Mn2IrCo2PdAl2 [P4mm, No. 99]; SevenNet-l3i5 (machine-learned potential); mean atomic volume 13 Å^3/atom
In4Al2P5As [P3m1, No. 156], (0001) in-plane biaxial strain of -1.6%; PET-OMAD-S (machine-learned potential); mean atomic volume 24 Å^3/atom
GdFe3Al9 [C2/m, No. 12]; r2SCAN; mean atomic volume 15 Å^3/atom
wendwilsonite (Ca2Mg(AsO4)2·2H2O); r2SCAN; mean atomic volume 11 Å^3/atom
LaRh2Pt5Al4 [I4/mmm, No. 139]; r2SCAN; mean atomic volume 16 Å^3/atom
Ba2MgSe2I2 [I4/mmm, No. 139]; SevenNet-0 (machine-learned potential); mean atomic volume 36 Å^3/atom
BaCoTe3 [P63/mmc]; r2SCAN; mean atomic volume 30 Å^3/atom
Nb3In2C [P4_132, No. 213]; r2SCAN; mean atomic volume 16 Å^3/atom
V3W3Mo [P-1]; PBEsol; mean atomic volume 14 Å^3/atom
Ti4AlN3 MAX phase, (10-10) in-plane biaxial strain of +2%; GFN1-xTB (tight binding); mean atomic volume 11 Å^3/atom [experimental value: unstrained Ti4AlN3 (P63/mmc): volume 11.33 Å³/atom (diffraction)]
AgBF5 [P4/n, No. 85]; r2SCAN; mean atomic volume 13 Å^3/atom [experimental value: volume 12.86 Å³/atom (diffraction)]
NaLiCrO4 [Cmcm, No. 63]; r2SCAN+U; mean atomic volume 12 Å^3/atom
α-(O2)AuF6; r2SCAN+rVV10; mean atomic volume 13 Å^3/atom [experimental value: volume 13.06 Å³/atom (diffraction)]
LaNb7O19 [P321, No. 150]; r2SCAN; mean atomic volume 13 Å^3/atom [experimental value: volume 12.58 Å³/atom (diffraction)]
TiTa3Nb2 [Cmmm, No. 65]; r2SCAN; mean atomic volume 18 Å^3/atom
BaCdBi2 [I4/mmm, No. 139]; r2SCAN; mean atomic volume 34 Å^3/atom
LiMnVO4 [P4122]; r2SCAN+U; mean atomic volume 10 Å^3/atom [experimental value: LiMnVO4 (Cmcm): volume 11.45 Å³/atom (297 K, diffraction)]
TiTa2Cr [P4/mmm, No. 123]; HSE06; mean atomic volume 16 Å^3/atom
DyNiSb2 [P4/nmm]; r2SCAN; mean atomic volume 22 Å^3/atom
ordered BaSi0.25Ge0.75 [Cm, No. 8], +1.6% uniaxial strain parallel to [010]; PBEsol; mean atomic volume 31 Å^3/atom
BiSeCl [Cmc21]; rVV10; mean atomic volume 30 Å^3/atom
SrMgAgSn2 [I-4m2, No. 119], +3% uniaxial strain parallel to [001]; r2SCAN; mean atomic volume 27 Å^3/atom
Sr2Ca3Ag4 [P2_1/c, No. 14]; r2SCAN; mean atomic volume 30 Å^3/atom
Cs2SnHgBr6 [R-3, No. 148]; HSE06; mean atomic volume 37 Å^3/atom
CaNiCu [Cm, No. 8]; r2SCAN; mean atomic volume 17 Å^3/atom
BaYAgF6 [P-31c, No. 163]; r2SCAN; mean atomic volume 19 Å^3/atom
Pd7AuGe [Imm2, No. 44]; PBEsol; mean atomic volume 15 Å^3/atom
Ca6Mg7 [R-3m]; r2SCAN; mean atomic volume 31 Å^3/atom
Cs3SnF7 [P4/mbm, No. 127]; r2SCAN; mean atomic volume 21 Å^3/atom
Ru5Au [P4/mmm]; HSE06; mean atomic volume 14 Å^3/atom
Mg2NiBr6 [C2/m, No. 12]; r2SCAN+U+rVV10; mean atomic volume 26 Å^3/atom
Ag2ScRuO5 [C2/m]; r2SCAN; mean atomic volume 14 Å^3/atom